Computed values

| Compound | Symmetry | System | Theory | Remark | Result | observed |
|---|---|---|---|---|---|---|
| NbUBaO6 | P-31c, no. 163 | - | r2SCAN+U | - | net magnetic moment μ 0.11 μB/atom | - |
| Cu2SCl | P-3m1, no. 164 | - | r2SCAN, from the optical spectrum | - | plasma frequency of the Drude term 2.52 eV | - |
| rock-salt gadolinium antimonide (100)/trigonal tantalum hemicarbide (0001) | - | - | r2SCAN+rVV10 | - | work of separation W_sep 2.62 J/m²; shortest distance across the interface 2.77 Å; contact potential difference -0.96 eV | - |
| GaInS2Se | Cmc2_1, no. 36 | under uniaxial strain of -1.5% in the [010] direction | GW (G0W0 from r2SCAN) | - | calculated smallest direct gap 2.648 eV | - |
| Sc2AgAsSe2 | I-4m2, no. 119 | uniaxially strained by +3% along [100], zero transverse strain | DFT (r2SCAN) | - | lowest ω_opt(Γ) (< 0 if imaginary) 34.48 cm^-1; one-third of the trace of the high-frequency dielectric tensor 6.788; mean long-wavelength refractive index 2.605 | - |
| Pt2RhMn | Cmmm, no. 65 | - | DFT (r2SCAN) | - | net magnetic moment μ 0.00 μB/atom | - |
| AlAs0.8125P0.1875/germanium heterojunction on a (110) GaAs substrate | - | - | HSE06 + spin-orbit coupling | - | VBO (first layer relative to the second layer) -1.338 eV; calculated band gap of the first layer 1.986 eV; calculated band gap of the second layer 0.711 eV | - |
| MoRb2S4 | Pnma, no. 62 | - | r2SCAN+rVV10 | - | cv at 298 K 0.402 J/(g K) | - |
| BaCuSe2O6 | C2/c, no. 15 | absolute temperature 300 K | DFT (r2SCAN) | - | median MFP of heat-carrying phonons 7.4 nm; median vg of heat-carrying phonons 1.8 km s⁻¹; median heat-carrier lifetime 4.0 ps | - |
| LaTiAl2O6 | P4/mmm | - | DFT (r2SCAN) | - | calculated bandgap energy 0.00 eV | - |
| Mn2O3 | R-3, no. 148 | - | r2SCAN+U | - | bulk modulus B 177 GPa | Mn2O3 (Ia-3): bulk modulus 169.1 GPa (powder, synchrotron X-ray diffraction in a diamond anvil cell) |
| half-Heusler FeTiSb | - | - | vdW-DF-cx | - | largest local moment 1.05 Bohr magnetons; μ0M 0.22 T; absolute spin polarisation at the Fermi level 78 %; energy gain of the FM state over the most stable alternative spin configuration 30 meV per magnetic atom | - |
| GeSbS | Pnna | - | r2SCAN+rVV10 | - | bulk modulus B 21 GPa | - |
| AlZn2Pt3Zr3 | Amm2, no. 38 | - | DFT (r2SCAN) | - | absolute value of the nuclear quadrupole coupling constant of aluminum 0.862 MHz; highest NQR transition frequency for Al 0.253 MHz | - |
| Co2NiGeSi2 | P4mm, no. 99 | with the lattice vectors of RuCo2GeSi2 | DFT-PBEsol | - | lowest ω_opt(Γ) (< 0 if imaginary) 65.20 cm^-1 | - |
| Sc5Al3 | I4/mmm | - | DFT (r2SCAN) | - | Sc 3d PDOS per atom integrated over occupied states 1.9; EF-referenced center of mass of the occupied Sc 3d partial DOS -1.29 eV; Al 3p PDOS per atom integrated over occupied states 2.6; EF-referenced center of mass of the occupied Al 3p partial DOS -2.14 eV | - |
| LaTiSbO6 | P312 | - | DFT (r2SCAN) | signs depend on the cell's orientation | e14 coefficient -0.28 C/m²; e22 coefficient -0.15 C/m² | - |
| AcNa2RbI6 | R3, no. 146 | - | r2SCAN+rVV10 | - | distance to the convex hull 67 meV/atom; cohesive energy (E_coh) 3.18 eV atom⁻¹; density 4.23 g cm⁻³; spin-orbit-corrected formation energy per atom -1.601 eV atom⁻¹ | - |
| Sr2Au6GaSi | R-3m | - | DFT (r2SCAN) | - | EFG Vzz (Sr) -1.31 ×10²¹ V/m²; strontium electric field gradient (EFG) asymmetry parameter 0.00; absolute value of the nuclear quadrupole coupling constant of strontium 9.64 MHz; highest NQR transition frequency for Sr 1.61 MHz; EFG Vzz (Ga) -5.27 ×10²¹ V/m²; gallium electric field gradient (EFG) asymmetry parameter 0.00 | - |
| In12NiSc4 | Im-3m, no. 229 | - | DFT (r2SCAN) | - | interband contribution to ε2 at 3 eV 16; interband contribution to ε2 at 5 eV 7.3 | - |
| tetragonal copper aluminum disulfide (101)/tetragonal AlInP2(100) [zincblende (110)] | - | - | r2SCAN+rVV10 | - | work of separation W_sep 1.12 J/m²; shortest distance across the interface 2.18 Å; interfacial dipole 0.01 eV | - |
| Zn4MoV | F-43m, no. 216 | - | DFT (r2SCAN) | - | elastic shear modulus 93.7 GPa; Young's modulus 226 GPa; Poisson's ratio 0.21; density 8.14 g cm⁻³; bulk modulus of elasticity 129 GPa; AU 0.01 | - |
| AlLi5O4 | Pmmn, no. 59 | - | r2SCAN + spin-orbit coupling | - | valence-band spin splitting Δv 0.00 meV; valence-band spin-splitting coefficient α 0.00 eV Å; conduction-electron spin splitting 0.00 meV; spin-splitting parameter α of the conduction band 0.00 eV Å | - |
| GaB4P4Sb | Imm2, no. 44 | - | DFT-PBEsol | - | formation energy from the elements -0.10 eV atom⁻¹ | - |